First-principles data

YbNi4P2 [P42/mnm] / r²SCAN / width of hyperbolic range: 0.00 eV / mean interband ε2 from 800 to 2500 nm: 42
MgF₂ [Pbcn, no. 60], at 300 K / r²SCAN / lattice thermal conductivity: 14 W/(m K) / isotopically pure lattice thermal conductivity: 14 W/(m K) / lattice thermal conductivity in 100 nm grains: 11 W/(m K) / lattice thermal diffusivity: 4.6 mm²/s / isochoric heat capacity: 3.12 MJ/(m³ K) / heat capacity weighted anharmonic linewidth percent of frequency: 1.1 [observed: MgF2 (P42/mnm): thermal conductivity = 14.6 W/(m K) (Kodak Irtran 1)]
Ca₂ZrS₄ (111) [Pbam, no. 55], top layer 2 S, then Ca, from the bulk band edges / HSE06 / surface electron affinity: 3.67 eV
CdSnN₂ [I4̄2d, no. 122] / optB88-vdW / lowest optical phonon at the zone centre (negative if imaginary): 100.5 cm⁻¹
jeppeite (K₂Ti₆O₁₃) / r2SCANh, of the electrons alone, at long wavelengths / birefringence: 0.232 / refractive index: 2.121
GaH₂P₃O₁₀·2H₂O [P2/c, no. 13] / r2SCAN+rVV10 shifted to the HSE06 gap / refractive index at long wavelengths: 1.55 / electronic permittivity: 2.40 / refractive index at 589 nm: 1.56 / birefringence at long wavelengths: 0.035 / birefringence at 589 nm: 0.036 / Abbe number: 87
Rb₃Na₃CaBr₈ [R3̄m, no. 166] / r2SCAN+rVV10 / mean Bader basin volume (Rb): 28.6 Å³ / mean Bader basin volume (Na): 9.9 Å³ / mean Bader basin volume (Ca): 13.8 Å³ / mean Bader basin volume (Br): 43.9 Å³
karrooite (MgTi₂O₅), point defect Na_Mg, 1 in 6 / r2SCAN+D3(BJ)-ATM / net spin moment of the cell: 0.999 μB / largest spin moment on one atom: 0.108 μB
Sc₂GeS₄ [Pnma, no. 62] / HSE06 / calculated least direct gap: 1.99 eV / calculated band gap with spin-orbit coupling: 1.87 eV / density: 3.29 g/cm³ / energy above competing phases: 82 meV/atom
Ba₂Mg₂As₂O [P6₃/mmc, no. 194], at 600 K / r2SCAN+rVV10 / lattice thermal conductivity: 1.9 W/(m K) / isotopically pure lattice thermal conductivity: 1.9 W/(m K) / lattice thermal conductivity in 100 nm grains: 1.5 W/(m K) / lattice thermal diffusivity: 1.1 mm²/s / isochoric heat capacity: 1.64 MJ/(m³ K) / heat capacity weighted anharmonic linewidth percent of frequency: 3.1
PtNi₃O₆ [R3, no. 146], +2% biaxial strain in the (0001) plane / r²SCAN / volume: 9.9 Å³/atom
Cs₂ScInTe₄ [C2, no. 5] / PET-OMat-S (machine-learned potential) / bulk modulus: 9 GPa
Ta₅NbC₄ [P4/m, no. 83], at 1.5 GPa / CHGNet 0.3.0 (machine-learned potential) / lowest optical phonon at the zone centre (negative if imaginary): 45.11 cm⁻¹
SrCa3V4O12 [Pm] / r2SCAN+U+rVV10 / calculated band gap: 0.27 eV
V₂WSi₂, (100)-oriented film, about 10 Å thick (on the ordered crystal's own axes), with Ta for the outermost V / MS0 / work function: 4.33 eV
LaRhTe [F-43m] / r2SCAN+rVV10 / mean Bader charge (La): 1.45 e / mean Bader charge (Rh): -0.76 e / mean Bader charge (Te): -0.69 e
NaF₂ [C2/m, no. 12] / r2SCAN-L / volume: 12.3 Å³/atom
Ti₂Fe [Cmcm, no. 63] / HSE06 / formation energy: 0.05 eV/atom
double perovskite LiLa₂OsO₆ / r²SCAN / largest atomic moment: 1.33 μB / magnetisation: 0.00 T / lead of parallel spins over the best other order: -22 meV per magnetic atom [observed: ordered moment = 1.81 μB (for Os, at 3.5 K, by neutron diffraction, on a powder)]
CuBC4N4 [P-43m] / r²SCAN / density: 1.90 g/cm³ / energy above competing phases: 492 meV/atom / cohesive energy: 5.76 eV/atom [observed: density = 1.94 g/cm³ (experimental density, not X-ray)]
CuScNb₇TcO₂₁ [P1, no. 1] / r²SCAN / density: 5.75 g/cm³ / energy above competing phases: 100 meV/atom / cohesive energy: 6.50 eV/atom
monoclinic HfO₂, Si_Hf–Ba_Hf pair / HSE06 (remark: the host may rearrange around Ba_Hf–Si_Hf(0)) / metastable transition level above valence band (0/-1): 1.96 eV / metastable transition level below conduction band (0/-1): 3.72 eV
Er(SeO₃)Cl (010) [Pnma, no. 62], top layer O, then ErSeOCl, from the bulk band edges / r²SCAN (remark: 4f levels left out) / surface ionization energy: 7.82 eV
MgHf₂N [R3m, no. 160] / PBEsol / volume: 16.9 Å³/atom